Calculated properties

A15 Nb₃Si in Pm3̄n, No. 223; DFT (PBEsol); K0: 197 GPa
Ti₂VCN₂ in P3m1, No. 156; PET-MAD-S 1.6 (machine-learned potential); elastic stiffness constant C44: 186.1 GPa; Poisson's ratio νH in the Hill approximation: 0.253; polycrystalline longitudinal elastic wave velocity vl: 9.213 km s⁻¹; polycrystalline shear wave velocity: 5.298 km s⁻¹; θD^el: 829.5 K
Ag₃AsBr₆ in R3̄, No. 148; r2SCAN meta-GGA; mean atomic volume: 27.2 Å³ per atom
α-Sr2VO4 in I4/mmm, double counting: following, kelvin: 600; PBEsol+DMFT at 600 K, paramagnetic; DMFT band gap in the paramagnetic phase: 0.0 eV; mass renormalisation factor within DMFT: 2.6; linear specific-heat coefficient γ (DMFT, per f.u.): 33.8 mJ/(mol K²); largest PM-state long-lived site magnetic moment along one axis calculated with DMFT: 0.8 μB; largest instantaneous local magnetic moment along one axis from DMFT: 1.56 μB [expt.: Sr2VO4 (I4/mmm): band gap 0.2 eV (film, optical conductivity)]
Na₂O₂ in Immm, No. 71; r2SCAN+rVV10; ΔEf: -1.22 eV atom⁻¹ [expt.: Na2O2 (hexagonal, P-62m): formation enthalpy -513.2 kJ/mol, or -1.33 eV/atom (298 K)]
CsK2As7P4 in P-1; r2SCAN+rVV10; total magnetic moment per atom: 0.00 Bohr magnetons per atom
epsilon-InSe, atomically thin sheet, layer count 2; MACE-MPA-0+D3(BJ) (machine-learned potential); cleavage energy Ecl: 0.28 J/m^2
In₄Te₄SeS in Pc, No. 7; r2SCAN+rVV10; total magnetic moment per atom: 0.00 Bohr magnetons per atom
BaRhCd₂F in I4/mmm, No. 139; r2SCAN meta-GGA; mean atomic volume: 23.7 Å³ per atom
CdI2-type PdTe₂, (0001) biaxial strain, ε = +1.2%; DFT (PBEsol); lattice strain perpendicular to the (0001) planes: -1.430 %
As in Pmmn, No. 59; r2SCAN meta-GGA; calculated density: 4.58 g/cc; cohesive energy (E_coh): 2.85 eV atom⁻¹ [expt.: As (R-3m): cohesive energy 302 kJ/mol (atomisation enthalpy); As (grey, R-3m): density 5.727 g/cm³ (298 K)]
C₄O₂S₄ in P2₁/c, No. 14; r2SCAN+D4; wavenumber of the most intense Raman band in the region above 50 cm⁻¹: 53 1/cm; Raman efficiency of the most intense line above 50 cm⁻¹: 482.7 10⁻⁹ per cm and steradian; differential Raman cross-section per unit volume summed over all non-LO lines above 50 cm⁻¹: 2463.3 10⁻⁹ per cm and steradian; area of the most intense Raman band as a percentage of the total spectral area: 20 %; highest zone-centre vibrational wavenumber excluding the longitudinal-optical (LO) shift: 1709 1/cm
NiTi₂S₄ in Cm, No. 8; HSE06 hybrid DFT; calculated min. direct gap: 0.32 eV
BiSb5Te9 in Cm, sheet, 2 layers; r2SCAN+D3(BJ); cleavage energy Ecl: 0.32 J/m^2
cubic perovskite YAlO₃ in Pm3̄m, No. 221; AM05; calculated band gap: 2.82 eV
Sr dopant in GaN; VASP (PBE+U); energy level above the valence-band maximum (VBM): 0.9905 eV; DLTS peak position: 452 K; EPL: 1.82 eV; rate coefficient for radiative electron capture: 0.101 10⁻¹³ cm³/s
Ga2GeSe in I-42d; r2SCAN meta-GGA; ΔEf: -0.35 eV atom⁻¹
CsRbCl₂F₂ in I4mm, No. 107; r2SCAN+rVV10; ΔEf: -2.06 eV atom⁻¹
AgSn₃SbTe₅ in R3m, No. 160; HSE06 hybrid DFT; calculated min. direct gap: 0.35 eV
PtWN₂ in P6̄m2, No. 187; r2SCAN meta-GGA; calculated band gap: 0.00 eV
ZnHgS₂ in P4̄m2, No. 115; WC; mean atomic volume: 22.7 Å³ per atom
Na₂BiSb in P4/mmm, No. 123; r2SCAN+rVV10; total magnetic moment per atom: 0.00 Bohr magnetons per atom
α-PtO₂ in P3̄m1, No. 164, atomically thin sheet, layer count 4; PBE+D3(BJ); cleavage energy Ecl: 0.52 J/m^2
NaTi2SbO6 in P4mm; r2SCAN+U; mean atomic volume: 12.8 Å³ per atom
Ta₂NiSe₅ in Cmcm, No. 63, atomically thin sheet, layer count 2; PBE+D3(BJ); cleavage energy Ecl: 0.52 J/m^2
CrZn2 in P6/mmm; DFT (PBE); mean atomic volume: 14.4 Å³ per atom
WPo₃O₉ in R3̄, No. 148; r2SCAN meta-GGA; mean atomic volume: 14.0 Å³ per atom
NbSiAs in P4/nmm, No. 129, at 4 GPa; r2SCAN meta-GGA; mean atomic volume: 15.8 Å³ per atom [expt.: NbSiAs (P4/nmm) at ambient pressure: volume 16.04 Å³/atom (diffraction)]
Mg₂Mn₃Si₅N₁₀ in Cm, No. 8; r2SCAN meta-GGA; calculated min. direct gap: 2.38 eV
NaSrAs in P6̄2m, No. 189; DD-r2SCANH with spin-orbit coupling; DD-r2SCANH minimum direct gap minus fundamental gap: 0.00 eV
K₃BAs₂ in C2/c, No. 15; r2SCAN+rVV10; calculated density: 2.44 g/cc; cohesive energy (E_coh): 3.00 eV atom⁻¹ [expt.: density 2.468 g/cm³ (monoclinic, calculated from X-ray cell)]
Ba₅Ag₄Ge₄ in Immm, No. 71; DFT (PBE); mean atomic volume: 30.8 Å³ per atom